Calculations on rock-salt ScSe (spin-restricted) with DFT (r2SCAN) yield a volume of 20 Å3/atom. Measurements on ScSe (Fm-3m) find a volume of 20.09 Å³/atom (diffraction).
With DFT (LDA), we obtain for orthorhombic Al3GaInSb5 [Imm2] a volume of 29 Å3/atom.
With DFT (r2SCAN), we obtain for pyrochlore Ir2O7Pb2 a volume of 12 Å3/atom.